Lattice constant c: theory against experiment

AgCrS2 (R3m). Calculations give 20.36 Å with r2SCAN, 20.35 Å with PBE and 19.99 Å with PBEsol. Measurements give 20.537 Å (rhombohedral, 300 K, hexagonal setting, neutron powder diffraction).

Zr5CuSn3 (P63/mcm). Calculations give 5.805 Å with PBEsol, 5.879 Å with r2SCAN and 5.889 Å with PBE. In the lab it is 5.868 Å (X-ray diffraction).

NiO (R-3m). Calculations give 7.227 Å with PBE and 7.089 Å with PBEsol. In the lab it is 7.243 Å (β, trigonal) and 7.212 Å (2 K, neutron powder diffraction).

U2IrC2 (I4/mmm). Calculations give 12.29 Å with PBEsol. Experiment gives 12.482 Å (diffraction).

ThRh4B4 (P42/nmc). Calculations give 7.494 Å with PBEsol. Measurements give 7.538 Å (single crystal, 293 K, single-crystal X-ray diffraction).

Nb2CuC (P63/mmc). Calculations give 13.16 Å with r2SCAN. In the lab it is 13.587 Å (powder, X-ray diffraction).

NaFeO2 (P41212). Calculations give 7.079 Å with PBEsol, 7.207 Å with PBE+U and 7.156 Å with r2SCAN. Experiment gives 7.365 Å (γ, 1273 K, neutron powder diffraction) and 7.377 Å (γ, 1373 K, neutron powder diffraction).

La4Ti3O12 (R-3). Calculations give 26.38 Å with PBE, 25.94 Å with PBEsol, 26.2 Å with r2SCAN and 26.16 Å with HSE06. Experiment gives 26.24 Å (neutron powder diffraction refinement) and 26.178 Å (12R).

FeS (P4/nmm). Calculations give 4.98 Å with r²SCAN+D3(BJ), 4.863 Å with PBE+D3(BJ) and 4.973 Å with rev-vdW-DF2. In the lab it is 5.04 Å (mackinawite), 5.031 Å (PbO structure) and 5.047 Å (mackinawite).

K3NaFe2O8 (P-3m1). Calculations give 7.482 Å with r2SCAN. Experiment gives 7.542 Å (glaserite type, powder X-ray diffraction).

Zr6BI12 (R-3). Calculations give 10.25 Å with r2SCAN. Experiment gives 9.986 Å (diffraction).

brown phase BaNd2CuO5. Calculations give 5.874 Å with PBE, 5.937 Å with RPBE, 5.823 Å with HSE06, 5.822 Å with PBE0, 5.824 Å with r2SCAN, 5.785 Å with PBEsol, 5.832 Å with PBE+D3 and 5.766 Å with HSE06+D3. In the lab it is 5.819 Å (diffraction) and 5.819 Å (diffraction).

NaInO2 (R-3m). Calculations give 16.61 Å with PBE, 16.41 Å with HSE06, 16.48 Å with revTPSS, 16.39 Å with PBEsol, 16.85 Å with revPBE, 16.61 Å with BEEF-vdW, 16.38 Å with PBE0 and 16.03 Å with LDA. Measurements give 16.35 Å (CsCl2I type) and 16.39 Å (α-NaFeO2 type, single crystal, X-ray diffraction).

MgCN2 (R-3m). Calculations give 14.09 Å with HSE06, 14.2 Å with PBE, 14.13 Å with r2SCAN, 14.23 Å with rVV10 and 14.15 Å with PBEsol. In the lab it is 14.128 Å (powder X-ray diffraction).

Ga2Se2Te (I41md). Calculations give 10.82 Å with r2SCAN and 10.89 Å with HSE06. Measurements give 10.72 Å (diffraction).

D019 Ti3Sn. Calculations give 4.75 Å with r2SCAN, 4.757 Å with PBE and 4.7 Å with PBEsol. Measurements give 4.764 Å (D0_19, Ni3Sn type), 4.76 Å (D0_19) and 4.77 Å (DO19).